In experiments on BaSe (Fm-3m), the volume is 35.94 Å³/atom (diffraction). At the DFT-PBEsol level, BaSe in P63mc shows a volume of 41.5 Å³ per atom. According to r2SCAN+rVV10, PuIBrCl in Imm2 has an electron mass (along b) of 2.8 m_e and an electron mass (along a) of 7.9 m_e. According to Meep, on r2SCAN+U with the gap of HSE06, zircon-type GdVO4 has a wire-grid extinction ratio at 193 nm of 29.1 dB and a wire-grid transmittance at 193 nm of 29 %. According to DFT (r2SCAN), Sc2CoInC in P4/mmm has a resistivity times mean free path along worst axis of 25.3 ×10⁻¹⁶ Ω m². According to DFT (r2SCAN), Mg8IrIn2 in Immm has a resistivity times mean free path along worst axis of 17.4 ×10⁻¹⁶ Ω m². According to DFT (r2SCAN), La3Al3Ge2 in Cmcm has a unscreened plasma energy of free electrons of 2.54 eV, a least unscreened plasma energy over polarisations of 2.40 eV, a lowest plasmon of 13.25 eV, a sunlight absorbed by an opaque piece of 49 %, a daylight through a 10 nm film of 28 % and a width of hyperbolic range of 0.00 eV. At the DFT (r2SCAN) level, half-Heusler TiCoSb in F-43m shows a largest shear thickness coupling k2 of 8.6 %, a largest clamped film e31f of 1.66 C/m² and a largest harvesting figure of 10.1 GPa. At the DFT (r2SCAN) level, Nb2RhIr3 in Cmmm shows a field gradient Vzz (Nb) of 1.64 ×10²¹ V/m², a quadrupole coupling size (Nb) of 12.7 MHz, a highest NQR line (Nb) of 2.11 MHz and a field gradient Vzz (Rh) of 1.27 ×10²¹ V/m².